Computed values

r2SCAN predicts that C15 YFe2 [Fd-3m] has a mean atoms-in-molecules (AIM) charge on Y of 1.39 e and a mean atoms-in-molecules (AIM) charge on Fe of -0.70 e. r2SCAN+rVV10 gives SrAg2AlSe4 [I222] an Ag-site Vzz of 8.00 ×10²¹ V/m², an asymmetry parameter η of the Ag EFG tensor of 0.78, a Sr-site Vzz of -1.77 ×10²¹ V/m², an asymmetry parameter η of the Sr EFG tensor of 0.24, a Sr quadrupolar coupling constant CQ (absolute value) of 13.1 MHz and a highest zero-field quadrupole resonance frequency of the Sr nuclei of 2.17 MHz. r2SCAN+U gives MgMnO(PO4) [Cc] a convex hull distance ΔE_hull of 46 meV/atom and a D_calc of 3.62 g/cc. r2SCAN with HSE06 band edges predicts that O vacancy in Cd2ZnO3 [Imm2] (site 2b at 0 0.5 0.72) (remark: further charges may be stable) has a transition level ε(+2/0) measured from the VBM of 1.20 eV and a transition level ε(+2/0) measured down from the CBM of 0.06 eV. r2SCAN predicts that BaMg2FeH8 [P-3m1] has an electron density-of-states effective mass of 1.7 m_0, a CB effective density of states at 300 K of 5.5e+19 cm⁻³, an energy separation between the two lowest conduction bands of 1.32 eV, a hole effective mass mh* of 6.0 m_0, a hole DOS mass mdh of 14 m_0 and a Nv at 300 K of 1.3e+21 cm⁻³. r2SCAN predicts that TbCu4Au [F-43m] has a Tb 5d partial density of states at the Fermi level per eV per Tb atom of 0.94, a Cu 3d partial density of states at the Fermi level per eV per Cu atom of 0.17 and an Au 5d partial density of states at the Fermi level per eV per Au atom of 0.039. HSE06 gives GdPd2In3 [P6/mmm] (remark: without LO-TO splitting) a highest phonon wavenumber at q = 0 (without LO–TO splitting) of 240 cm⁻¹. HSE06 gives Ba2CdUS5 [Cmc21] a calculated smallest direct gap of 2.18 eV. As measured, RhSb (Pnma) has a = 5.97, b = 3.87, c = 6.34 Å (on the paper's own axes) and a density of 10.27 g/cm³ (X-ray density). r2SCAN gives RhSb [Pnma] an a-axis lattice constant of 5.988 Å, a length of lattice vector b of 3.888 Å, a c-axis lattice parameter of 6.398 Å, a D_calc of 10.02 g/cc, an average distance from each atom to its closest neighbor of 2.598 Å and a minimum atomic pair distance r_min of 2.598 Å. r2SCAN gives Fe3Te4 [R-3] a Fe-site Vzz of -5.12 ×10²¹ V/m² and an asymmetry parameter η of the Fe EFG tensor of 0.28. HSE06 gives Be2Zn3SSe4 [R3m] a calculated smallest valence-to-conduction band gap at the same k-point of 3.121 eV. r2SCAN+rVV10 gives BeTe [R-3m] a ΔEf of -0.4 eV atom⁻¹. r2SCAN + spin-orbit coupling predicts that MnRuAs2 [Pmn21] has a total spin magnetisation (μ₀M_spin) of 0.59 T. r2SCAN predicts that MgRh6SiAs3 [P-6m2] has an unscreened free-carrier plasma energy ħω_p of 3.09 eV, a lowest plasmon energy of 20.24 eV, a solar absorptance αs (opaque) of 47 %, a T_vis of a 10 nm film of 26 %, a width of the photon-energy range with hyperbolic dispersion of 0.00 eV and a mean ε2 over 800–2500 nm (interband only, no Drude term) of 32. r2SCAN gives Hf3Ni4Sb2As2 [I-42m] (at a temperature of 600 K) an a-axis lattice thermal conductivity of 3.3 W m-1 K-1, a b-direction phonon thermal conductivity kph of 3.3 W m-1 K-1 and a c-axis lattice thermal conductivity of 3.0 W m-1 K-1. r2SCAN gives Ti6SnBi [Amm2] a calculated band gap with SOC of 0.00 eV. r2SCAN predicts that Ti3PdAl2 [Cmmm] has a Ti 3d orbital occupancy per atom of 2.9, a Ti 3d-band center vs. EF (occupied states) of -1.65 eV, a Pd 4d orbital occupancy per atom of 9.2, a Pd 4d-band center vs. EF (occupied states) of -3.84 eV, an Al 3p orbital occupancy per atom of 2.5 and an Al 3p-band center vs. EF (occupied states) of -2.90 eV. r2SCAN+U predicts that NiRhO2 [R-3m] has an imaginary part of the interband dielectric function at 3 eV of 5.4 and an imaginary part of the interband dielectric function at 5 eV of 3.6. r2SCAN predicts that Ba3PbF8 [I4/mmm] has a net magnetic moment μ of 0.0 μB per atom. r2SCAN predicts that Sr3Zn3Ga8 [Immm] has a width of the photon-energy range with hyperbolic dispersion of 0.00 eV and a mean ε2 over 800–2500 nm (interband only, no Drude term) of 43. r2SCAN with HSE06 band edges predicts that the Fe_Si defect in orthorhombic BaSiO3 has a transition level ε(+2/+1) measured down from the CBM of 5.88 eV, a transition level ε(+1/0) measured from the VBM of 1.37 eV, a transition level ε(+1/0) measured down from the CBM of 5.01 eV, a transition level ε(0/-1) measured from the VBM of 2.65 eV and a transition level ε(0/-1) measured down from the CBM of 3.72 eV. r2SCAN+rVV10 predicts that CaAg6Cl8 [P-3] has an electron density-of-states effective mass of 0.34 m_0, a CB effective density of states at 300 K of 5e+18 cm⁻³, an energy separation between the two lowest conduction bands of 1.74 eV, a hole effective mass mh* of 3.5 m_0, a hole DOS mass mdh of 7.3 m_0 and a Nv at 300 K of 5e+20 cm⁻³. r2SCAN+DMFT at 600 K with a fixed double counting predicts that LuTaC2 [R-3m] has a smaller of the magnetic-ion shares of the valence and conduction band edge states in DMFT, taken as 0 when no gap exists or a wide band sets it of 0.00 %. r2SCAN+rVV10 gives AgCN4H4 [P-1] an electron mass in a direction 12° away from the perpendicular to the b–c plane of 0.77 m_0, a conduction-band effective mass at 12° to the b direction of 1.7 m_0 and an electron effective mass me* at 17° from the (001) normal of 7.7 m_0.